Computed values

- ordered HfSi<sub>0.5</sub>Ge<sub>0.5</sub>S (space group P-4m2, #115): GGA-PBEsol volume 16.5 Å3/atom
- BaCuAu<sub>2</sub>Te<sub>3</sub> (space group P2<sub>1</sub>/m, #11): r²SCAN volume 31.6 Å3/atom
- GaB<sub>2</sub>N<sub>2</sub>P (space group I-4m2, #119), +1.2% biaxial strain parallel to (001): GGA-PBEsol volume 9.7 Å3/atom
- RbMnCoH<sub>6</sub> (space group Imma, #74): r²SCAN volume 9.8 Å3/atom
- SrNiIr (space group Imma): r²SCAN volume 17.8 Å3/atom
- LiBe<sub>2</sub>(BO<sub>3</sub>)F<sub>2</sub> (space group P2<sub>1</sub>, #4): r²SCAN volume 10.2 Å3/atom
- Sr<sub>2</sub>CoO<sub>3</sub>F (space group Cmmm, #65): r²SCAN volume 13.4 Å3/atom
- BaCdO<sub>2</sub> (space group P4/mmm, #123): PET-OMAD-S (machine-learned potential) volume 17.2 Å3/atom [measured: BaCdO2 (Pnma): volume 16.86 Å³/atom (diffraction)]
- ordered Ba<sub>0.25</sub>Ca<sub>0.75</sub>S (space group Pm-3m, #221): GGA-PBEsol volume 25.2 Å3/atom
- hcp Mg, +0.5% biaxial strain parallel to (0001): r²SCAN volume 22.8 Å3/atom [measured: unstrained Mg (P63/mmc): volume 23.79 Å³/atom (diffraction)]
- rock-salt CaTe (space group Fm-3m): GGA-PBEsol volume 31.2 Å3/atom [measured: volume 31.93 Å³/atom (diffraction)]
- δ-HfN, 5 GPa: DFT-LDA volume 10.9 Å3/atom [measured: HfN (Fm-3m) at ambient pressure: volume 11.53 Å³/atom (diffraction)]
- RbCl<sub>2</sub> (space group I4/mmm, #139): r²SCAN volume 35.3 Å3/atom
- hcp Li (space group P6<sub>3</sub>/mmc, #194), under uniaxial strain of +1.5% in the [0001] direction: MEAM (force field) volume 21.5 Å3/atom [measured: unstrained Li (P63/mmc): volume 21.34 Å³/atom (78 K, diffraction)]
- CsIO<sub>3</sub> (space group R3m, #160): r²SCAN volume 20.6 Å3/atom [measured: volume 20.37 Å³/atom (296 K, diffraction)]
- CaNb<sub>2</sub>O<sub>4</sub> (space group Pbcm, #57): r²SCAN volume 12.6 Å3/atom [measured: volume 12.55 Å³/atom (diffraction)]
- MoSi2C3 (space group P3m1): GGA-PBEsol volume 11.1 Å3/atom
- GaBP2 (space group P3m1): MS2 volume 15.9 Å3/atom
- Ca<sub>3</sub>Ac<sub>2</sub>Sn<sub>3</sub> (space group P6<sub>3</sub>/mcm, #193): r2SCAN+rVV10 volume 36.2 Å3/atom
- NdRu2BeC (neodymium ruthenium beryllium carbide) (space group Cmcm): r²SCAN volume 14.7 Å3/atom
- ThRhGeSi<sub>2</sub> (space group I4mm, #107): r²SCAN volume 18.2 Å3/atom
- RaPoO<sub>3</sub> (space group R3c, #161): r2SCAN+rVV10 volume 17.7 Å3/atom
- sphalerite ZnSe, -2% biaxial strain parallel to (111): GGA-PBEsol volume 21.7 Å3/atom [measured: unstrained ZnSe (F-43m): volume 22.55 Å³/atom (diffraction)]
- BaPd<sub>2</sub>P<sub>2</sub> (space group I4/mmm, #139): GGA-PBEsol volume 18.3 Å3/atom